Simulation summary

Compound; Symmetry; measured; Theory; Result
orthorhombic Ta2FeB2; #71; -; DFT (r2SCAN); "T_Curie 485 K; mean-field estimate of the ordering temperature 617 K; T_CW 617 K; bandwidth of the spin-wave dispersion 250 meV; spin-wave exchange stiffness D 307 meV Å²; A_ex 4.5 pJ/m"
pyrochlore Lu2Mn2O7; -; Curie-Weiss temperature = 59.9 K (by magnetic susceptibility, on a powder); r2SCAN+U; "T_Curie 57 K; mean-field estimate of the ordering temperature 95 K; T_CW 95 K; bandwidth of the spin-wave dispersion 23 meV; spin-wave exchange stiffness D 27 meV Å²; A_ex 0.55 pJ/m"
cubic Sr2YRhO6; #225; -; DFT (r2SCAN); "T_Curie 232 K; mean-field estimate of the ordering temperature 315 K; T_CW 315 K; bandwidth of the spin-wave dispersion 129 meV"
tetragonal Ag4SnF10; #87; -; DFT (r2SCAN); "T_Curie 56 K; mean-field estimate of the ordering temperature 188 K; T_CW 188 K; bandwidth of the spin-wave dispersion 348 meV"
cubic Ni2PdSe4; #227; -; DFT (r2SCAN); "T_Curie 49 K; mean-field estimate of the ordering temperature 55 K; T_CW 55 K; bandwidth of the spin-wave dispersion 195 meV"
tetragonal V4Cr3Rh; #123; -; DFT (r2SCAN); "T_Curie 1300 K; mean-field estimate of the ordering temperature 1910 K; T_CW -4440 K; bandwidth of the spin-wave dispersion 800 meV"
rhombohedral Li2NiCoF6; #146; -; r2SCAN+U; "T_Curie 43 K; mean-field estimate of the ordering temperature 61 K; T_CW -56 K; bandwidth of the spin-wave dispersion 16 meV; spin-wave exchange stiffness D 139 meV Å²; A_ex 0.55 pJ/m"
trigonal LiPtTeO6; #163; -; DFT (r2SCAN); "T_Curie 160 K; mean-field estimate of the ordering temperature 216 K; T_CW 216 K; bandwidth of the spin-wave dispersion 165 meV"
CsCdRuCl6; C2; -; r2SCAN+rVV10; "T_Curie 3.7 K; mean-field estimate of the ordering temperature 8.6 K; T_CW 8.6 K; bandwidth of the spin-wave dispersion 8.4 meV"
triclinic MgMn2(PO4)2; #1; -; r2SCAN+U; "T_Curie 21 K; mean-field estimate of the ordering temperature 37 K; T_CW -41 K; bandwidth of the spin-wave dispersion 4.1 meV"
cubic TiV2Rh; #216; -; DFT (r2SCAN); "T_Curie 725 K; mean-field estimate of the ordering temperature 962 K; T_CW -374 K; bandwidth of the spin-wave dispersion 506 meV"
LaAg2F6; C2/m; -; DFT (r2SCAN); "T_Curie 94 K; mean-field estimate of the ordering temperature 178 K; T_CW 178 K; bandwidth of the spin-wave dispersion 372 meV"